{"formula": "AgNbS3", "sg": "R3", "case": "R3 order with 75% unlike pairs", "xc": "r²SCAN", "atomic volume [Å³/atom]": 21.0}
{"formula": "hexagonal ε-NbN", "xc": "r²SCAN", "rigidity modulus [GPa]": 221, "tensile modulus [GPa]": 543, "measured": "NbN (hexagonal epsilon-NbN, P63/mmc): shear modulus = 200.5 GPa (ceramic, 300 K, ultrasonic interferometry); NbN (ε, hexagonal, P63/mmc): Young's modulus = 480 GPa"}
{"formula": "TaWMo2", "sg": "P2/m", "xc": "GGA-PBEsol", "remark": "without LO-TO splitting", "highest optical phonon frequency at Γ [cm-1]": 242}
{"formula": "Ra2AcSbO6", "sg": "I4/m", "xc": "GGA-PBEsol", "density ρ [g/cc]": 8.75}